half-Heusler ZrNiSn (F-43m) was studied in a calculation of effective masses (r2SCAN on HSE06's structure, without spin-orbit coupling), where its minimum directional electron effective mass equals 0.60 mₑ, its maximum directional electron effective mass equals 0.60 mₑ, its electron DOS mass equals 1.72 mₑ, its energy separation to the next conduction band at the CBM equals 1.49 eV, its minimum energy separation to the next conduction band for states near the CBM equals 1.43 eV and its energy of the lowest opposite-spin conduction state above the conduction band minimum equals 0.00 eV. As measured, ZrNiSn (F-43m) has an electron mass of 2.9 mₑ (a density-of-states mass, with all three valleys, at 17 K, by angle-resolved photoemission, on a single crystal doped with antimony).